Computed values

A15 V₃Sb by PBEsol => V/N 14.4 Å^3/atom [experiment: volume 14.71 Å³/atom (diffraction)]
trigonal Cd1 O6 Si1 Te1 in P312, #149 by HSE06 => V/N 11.4 Å^3/atom
rhombohedral Mg1 Pb1 S1 Se1 in R3m, #160 by PBE => V/N 23.8 Å^3/atom
monoclinic O6 Rb1 V3 in C2/m, #12 by r2SCAN+U => V/N 15.1 Å^3/atom
CoPd in Pm-3m by PBEsol => V/N 12.9 Å^3/atom
monoclinic Cs₂S₂O₃·H₂O in C2/m, #12 by r2SCAN+rVV10 => V/N 17.6 Å^3/atom
CdSb2O6 in P-31m by AM05 => V/N 13.2 Å^3/atom
tetragonal Al1 In2 N2 P1 in I4̄m2, #119 by r2SCAN => V/N 16.2 Å^3/atom
tetragonal Fe2 Ge1 Pt1 in I4̄m2, #119 by r2SCAN => V/N 13.5 Å^3/atom
rocksalt HfN by AM05 => V/N 11.4 Å^3/atom [experiment: volume 11.53 Å³/atom (diffraction)]
tetragonal H3 Li4 in P4/mmm, #123 by rev-vdW-DF2 => V/N 9.5 Å^3/atom
cubic Na1 Pt4 Tm1 in F4̄3m, #216 by r2SCAN => V/N 17.8 Å^3/atom